DFT results

Li2BeCl4 (Pmn2_1) by r²SCAN -> theoretical band gap 6.99 eV
cadmium sulphide (CdS) (Cmc2_1) by GGA-PBE -> theoretical band gap 1.22 eV [lab value: CdS (hexagonal, P63mc): band gap = 2.53 eV]
PdAg2 (I4/mmm) by GGA-PBEsol -> theoretical band gap 0.00 eV
GaBP2 (P-4m2), biaxial ε_∥ = -0.5%, (001) plane by optB88-vdW -> theoretical band gap 0.42 eV
Rb2YbF4 (Cmce) by HSE06 -> theoretical band gap 0.77 eV
silicon diselenide (SiSe2) (I-42d) by HSE06 -> theoretical band gap 3.28 eV [lab value: SiSe2 (phase not stated): band gap = 2.4 eV]
W4Nb (R-3m) by GGA-PBEsol -> theoretical band gap 0.00 eV
K2TlCl3 (Cmmm) by PBE0 -> theoretical band gap 5.34 eV
defect chalcopyrite HgAl2Se4 by HSE06@PBE -> theoretical band gap 2.40 eV
Rb2LaSbSe4 (Cm) by r²SCAN -> theoretical band gap 0.75 eV
CsNa(ClO4)2 (R3m) by HSE06 -> theoretical band gap 7.48 eV
vacancy-ordered double perovskite Rb2SnCl6 (Fm-3m) by GGA-PBE -> theoretical band gap 2.56 eV [lab value: optical gap = 4.42 eV (powder, diffuse reflectance)]
Sn2PtS3Se3, sheet by r²SCAN -> theoretical band gap 1.28 eV
GeSbTe3 (R-3) by HSE06 -> theoretical band gap 0.58 eV
YBr3 (P63/mcm) by r2SCAN+rVV10 -> theoretical band gap 3.07 eV
RbAcTiO4 (P4/nmm) by DD-r2SCANH with spin-orbit coupling -> theoretical band gap 4.94 eV
RbAgAu6S4 (Cm), at the lattice parameters of RbKAu6S4 by HSE06@PBE -> theoretical band gap 1.13 eV
NaLiSb2O6 (P-31m) by HSE06 -> theoretical band gap 4.84 eV
zinc-blende CdTe (F-43m), +2.4% biaxial strain in the (001) plane, other dimensions held by WC -> theoretical band gap 0.46 eV [lab value: unstrained CdTe (F-43m): band gap = 1.44 eV (298 K)]
PdPtI8 (I41) by HSE06 -> theoretical band gap 0.96 eV
lithium osmate (LiOsO3) (P6_3) by r²SCAN -> theoretical band gap 0.85 eV
K2NaFeO2 (P4/nmm) by r²SCAN -> theoretical band gap 1.61 eV
Ca3C3Cl2 (C2/m) by DD-RSH-CAM -> theoretical band gap 2.86 eV
CuGaSnS4 (I-4) by HSE06 -> theoretical band gap 2.09 eV